Simulation summary

Crystal	Space group	System	experiment	Functional	Remark	Result
InPO4·2H2O (010)	No. 14	outermost layer H (out of OH2), subsurface a half-occupied layer of O, OH (out of OH2) and PO	-	r2SCAN	-	filled surface states above valence top 0.23 eV; tensile surface stress averaged over directions -0.2 N/m
ZrTaN2	Pmma	on the lattice of TaNbN2	-	r2SCAN	-	mean distance to the nearest neighbour 2.204 Å; mean distance from the Zr site to its 6 nearest neighbours 2.209 Å
TiZrCN	No. 160	using the HfZrCN cell parameters	-	OFR2	-	density of states within about 0.2 eV of the Fermi level 0.346 states/eV per atom; mean Fermi velocity 5.943 10⁵ m/s
NaZnSH	No. 166	using the NaZnSeH cell parameters	-	PBEsol	-	lowest optical phonon at the zone centre (negative if imaginary) 51.16 cm⁻¹; mean electronic relative permittivity 4.589; long-wavelength refractive index (mean over directions) 2.142; birefringence (extraordinary less ordinary index) -0.228
Pt3Bi4	C2/m	-	-	r²SCAN+rVV10	-	unscreened plasma energy of free electrons 5.05 eV; least unscreened plasma energy over polarisations 3.99 eV; lowest plasmon 14.54 eV; plasmonic quality −ε1/ε2 at 633 nm 0.58; sunlight absorbed by an opaque piece 31 %; daylight through a 10 nm film 22 %
thallium lead bromide (Tl2Pb3Br8)	No. 12	-	-	r²SCAN+rVV10	-	mean Bader charge (Tl) 0.72 e; mean Bader charge (Pb) 1.19 e; mean Bader charge (Br) -0.63 e
indium aluminum selenide (InAlSe2)	No. 140	Cl substitutional on Se (ClSe), substituted fraction x = 1/16	-	HSE06	doubtful: it includes the strain energy of another functional's geometry	substitution energy -0.4 eV
Mn2WSe4	P1	at 300 K	-	r2SCAN	-	median free path (heat carriers) 57 nm; median speed (heat carriers) 1.8 km/s; median lifetime (heat carriers) 27 ps
TiAgAl intermetallic	No. 74	-	-	r2SCAN	-	net moment 0.5 μB per atom
AsSeI	No. 14	structure from r2SCAN with the rVV10 vdW correction	-	QSGW with the vertex	-	calculated band gap 2.3 eV
Co8Ir intermetallic	No. 139	-	-	r2SCAN	-	energy of formation 0.0 eV per atom
C12H13NO3	P21	-	-	r²SCAN+rVV10 shifted to the HSE06 gap	-	refractive index at 589 nm (along b) 1.63; refractive index at 589 nm (at 36° from a) 1.71; refractive index at 589 nm (at 32° from c) 1.85
Al3PAs2	Imm2	-	-	rev-vdW-DF2	doubtful: it includes the strain energy of another functional's geometry	energy of formation -0.5 eV per atom
copper gallium aluminum sulfide (Cu2GaAlS4)	No. 121	T = 600 K	-	r2SCAN	-	lattice thermal conductivity 4.0 W/(m K); isotopically pure lattice thermal conductivity 4.0 W/(m K); lattice thermal conductivity in 100 nm grains 2.2 W/(m K); lattice thermal diffusivity 1.8 mm²/s; isochoric heat capacity 2.17 MJ/(m³ K); heat capacity weighted anharmonic linewidth percent of frequency 5.7
titanium arsenide (Ti4As3)	No. 220	-	-	r²SCAN+rVV10	-	net moment 0.0 μB per atom
RuIn3 intermetallic	No. 136	T = 300 K	thermal conductivity 5.5 W/(m K) (300 K, less the electrons' part, lattice part)	r2SCAN	-	lattice thermal conductivity 3.8 W/(m K); isotopically pure lattice thermal conductivity 3.8 W/(m K); lattice thermal conductivity in 100 nm grains 2.4 W/(m K); lattice thermal diffusivity 2.1 mm²/s; isochoric heat capacity 1.77 MJ/(m³ K); heat capacity weighted anharmonic linewidth percent of frequency 1.2